DFT results

At the HSE06 level, Sc$_{2}$Hf$_{3}$Ir$_{3}$Cu$_{2}$Sn$_{2}$Sb$_{3}$ [No. 160] shows a K$_{HSE06}$ of 134 GPa, a G$_{HSE06}$ of 74 GPa and a Young's modulus calculated with HSE06 of 188 GPa.
At the HSE06 level, delafossite CuFeO$_{2}$ [No. 166] shows a K$_{HSE06}$ of 160 GPa, a G$_{HSE06}$ of 52 GPa and a Young's modulus calculated with HSE06 of 141 GPa. When it is measured, the bulk modulus is 156 GPa (3-layer polytype, powder, high-pressure XRD to 10 GPa).
At the HSE06 level, RhVO4 [Pnc2] shows a K$_{HSE06}$ of 211 GPa, a G$_{HSE06}$ of 89 GPa and a Young's modulus calculated with HSE06 of 235 GPa.